Task: estimate the hybrid DFT (HSE06) result for TaAsPCl13 in No. 36.
Answer: theoretical smallest valence-to-conduction band separation at the same k-point 3.95 eV, theoretical energy gap including spin-orbit interaction 3.87 eV and theoretical direct band gap with SOC 3.87 eV

Q: What does hybrid DFT (HSE06) give for GaTi2V2Se8 in Imm2?
A: The theoretical smallest valence-to-conduction band separation at the same k-point is 1.02 eV.

Q: What does hybrid DFT (HSE06) give for NaTl2NpCl8 in P2/m?
A: The theoretical smallest valence-to-conduction band separation at the same k-point is 0.31 eV.

Task: estimate the hybrid DFT (HSE06) result for AgZn2GaSe4 in No. 121.
Answer: theoretical smallest valence-to-conduction band separation at the same k-point 1.88 eV

Q: What does r2SCAN+U give for La5W2O12 in No. 12?
A: The theoretical smallest valence-to-conduction band separation at the same k-point is 1.07 eV and the theoretical energy gap including spin-orbit interaction is 1.01 eV.

Q: What does hybrid DFT (HSE06) give for C9H11FN2O3 in No. 2?
A: The theoretical smallest valence-to-conduction band separation at the same k-point is 4.12 eV and the theoretical energy gap including spin-orbit interaction is 4.12 eV.

Task: estimate the hybrid DFT (HSE06) result for LiB2PO6 in No. 15.
Answer: theoretical smallest valence-to-conduction band separation at the same k-point 9.26 eV and theoretical energy gap including spin-orbit interaction 8.90 eV

Task: estimate the DFT (r2SCAN) result for LaMoB4 in No. 55.
Answer: theoretical smallest valence-to-conduction band separation at the same k-point 0.45 eV

Q: What does hybrid DFT (HSE06) give for ordered Mg0.5Cd0.5Te in No. 160?
A: The theoretical smallest valence-to-conduction band separation at the same k-point is 2.22 eV and the theoretical energy gap including spin-orbit interaction is 1.93 eV.

Task: estimate the hybrid DFT (HSE06) result for Cs2TlCa2F7 in I4/mmm.
Answer: theoretical smallest valence-to-conduction band separation at the same k-point 6.40 eV, theoretical energy gap including spin-orbit interaction 6.05 eV and theoretical direct band gap with SOC 6.05 eV

Task: estimate the HSEsol result for AgSbO3 in Fd-3m.
Answer: theoretical smallest valence-to-conduction band separation at the same k-point 2.20 eV
Experiment gives it a band gap of 2.3 eV (powder, spectroscopic ellipsometry).

Task: estimate the PBE+U result for layered LiCoO2 in No. 166.
Answer: theoretical smallest valence-to-conduction band separation at the same k-point 2.43 eV

Q: What does GW (G0W0 from HSE06) give for CaTi2O4 in No. 63?
A: The theoretical smallest valence-to-conduction band separation at the same k-point is 2.50 eV, the theoretical energy gap including spin-orbit interaction is 2.50 eV, the VBM quasiparticle weight Z is 0.75 and the QP renormalization factor Z_CBM is 0.77.

Q: What does hybrid DFT (HSE06) give for SrCr(AsO4)2 in No. 12?
A: The theoretical smallest valence-to-conduction band separation at the same k-point is 2.39 eV.

Task: estimate the DFT (r2SCAN) result for Fr3Y(AsO4)2 in No. 164.
Answer: theoretical smallest valence-to-conduction band separation at the same k-point 4.69 eV, theoretical energy gap including spin-orbit interaction 4.53 eV and theoretical direct band gap with SOC 4.67 eV

Task: estimate the GW (G0W0 from r2SCAN) result for GaAl2N3 in No. 9.
Answer: theoretical smallest valence-to-conduction band separation at the same k-point 5.20 eV, VBM quasiparticle weight Z 0.79, QP renormalization factor Z_CBM 0.83, theoretical energy gap including spin-orbit interaction 5.20 eV and theoretical direct band gap with SOC 5.20 eV
As measured, GaAl2N3 (alloy, P63mc) has a band gap of 4.87 eV (film, optical transmittance and reflectance).